Computed values

When rhombohedral Ba3LaRhO6 [R-3c] is calculated with r2SCAN shifted to the HSE06 gap, the onset of direct absorption at 1 per μm is 3.62 eV, the calculated onset above band gap is 0.08 eV, the onset of direct absorption at 10 per μm is 5.16 eV, the direct absorption at 589 nm is 0.00 per μm and the efficiency of an ideal solar cell 0.5 μm thick by direct absorption is 0.7 %.
We ran r²SCAN on cubic perovskite CsHgF3 [Pm-3m] and found that its electron density of states mass is 0.36 m_e, its effective density of conduction states at 300 K is 5.3e+18 per cm³, its hole mass is 0.90 m_e, its hole density of states mass is 6.1 m_e, its effective density of valence states at 300 K is 3.8e+20 per cm³ and its distance to the next valence band is 0.00 eV.
We ran r²SCAN on Sc6FeZn5 [Immm] and found that its volume is 18 Å³ per atom.
When hexagonal K3AgF4 [P63/mmc] is calculated with PBEsol, the volume is 17 Å³ per atom.
When hexagonal Si3N4(10-10) on top of LaTaO4(100) is calculated with r2SCAN+rVV10 with HSE06 band edges, the valence offset (film less substrate) is 3.01 eV and the conduction offset (film less substrate) is 3.80 eV.
When the oxygen 1s core state in hexagonal strontium nickelate [P63/mmc] is calculated with r2SCAN+U, the binding energy from the valence band top is 527.98 eV.
We ran r2SCAN and HSE06 on monoclinic Gd2OS2 [P21/c] and found that its highest polar longitudinal frequency is 480 cm-1.
We ran r2SCAN+rVV10 on Sc2I3Cl [C2/m] and found that its formation energy is -1.5 eV per atom.
We ran r2SCAN+rVV10 on triclinic C11H15ClN2O3S [P-1] and found that its distance to the next valence band is 0.00 eV.
We ran derived from diffusion Monte Carlo on cohesion (with LDA's fixed nodes) and from the RPA on formation and cohesion (on r2SCAN's orbitals) on SeOF2 [Pca21] and found that its shortfall of the RPA's cohesive energy is 0.14 eV per atom.
We ran r2SCAN+rVV10 shifted to the HSE06 gap on monoclinic Tl3Pu2SbSe6 [C2/m] and found that its calculated onset above band gap is 0.09 eV, its onset of direct absorption at 10 per μm is 2.18 eV, its direct absorption at 589 nm is 6.3 per μm and its efficiency of an ideal solar cell 0.5 μm thick by direct absorption is 30.0 %.
We ran r²SCAN on tetragonal Pd2Pt6Al [P42/mnm] and found that its field gradient Vzz (Pd) is -1.22 ×10²¹ V/m², its quadrupole coupling size (Pd) is 19.4 MHz, its field gradient Vzz (Al) is -0.28 ×10²¹ V/m² and its field gradient's asymmetry (Al) is 0.02.
We ran PBEsol on Ta4Au [I4/m] (+1% biaxial strain in the (110) plane) (remark: without LO-TO splitting) and found that its highest zone-center phonon is 182 cm⁻¹.
When Hg3HfSe2Cl6 [P21/c] is calculated with r2SCAN+rVV10, the mean phonon frequency (Hg) is 71 cm-1, the mean phonon frequency (Hf) is 120 cm-1, the mean phonon frequency (Se) is 169 cm-1 and the mean phonon frequency (Cl) is 161 cm-1.
We ran r²SCAN on V2IrB2 [Pnnm] and found that its bulk modulus is 297 GPa.
When tetragonal CaScSe2 [P4/mmm] is calculated with HSE06, the density of states within about 0.2 eV of the Fermi level is 0.275 states/eV per atom and the mean Fermi velocity is 8.444 10⁵ m/s.
We ran r²SCAN on orthorhombic YPtZn [Pnma] and found that its states at the Fermi level is 0.48 per eV per atom.
We ran r²SCAN on a cerium substitutional on lanthanum in La40O60 glass (averaged over sites) (remark: the same calculation in HSE06 failed its lab check; a learned potential made the glass) and found that its transition level above valence band (+1/0) is 2.34 eV and its transition level above valence band (0/-1) is 3.36 eV.
When monoclinic La2Ce3YN6 [C2/m] is calculated with r²SCAN, the magnetic moment is 0.0 μB per atom.
When NiRhZn4 [C2/m] is calculated with r²SCAN, the formation energy is -0.3 eV per atom.
We ran r2SCAN+rVV10 on hexagonal WTa2S4Se2 [P-6m2] and found that its density of states within about 0.2 eV of the Fermi level is 0.567 states/eV per atom.
We ran r²SCAN on cubic perovskite strontium cobaltite and found that its magnetic moment is 0.6 μB per atom. Experimentally, it has a saturation moment per atom of 0.5 μB (cubic perovskite).
When orthorhombic CsLa2CuSe4 [Cmcm] (at T = 300 K) is calculated with r2SCAN+rVV10, the lattice thermal conductivity is 1.9 W/(m K), the isotopically pure lattice thermal conductivity is 2.0 W/(m K), the lattice thermal conductivity in 100 nm grains is 1.4 W/(m K), the lattice thermal diffusivity is 1.4 mm²/s, the isochoric heat capacity is 1.35 MJ/(m³ K) and the heat capacity weighted anharmonic linewidth percent of frequency is 2.4.
We ran r²SCAN on tetragonal LaAgAl2Si [I4mm] and found that its absorption of a small sphere in water (400 to 700 nm) is 13 μm²/μm³ and its absorption of a small sphere in water (700 to 1350 nm) is 4.9 μm²/μm³.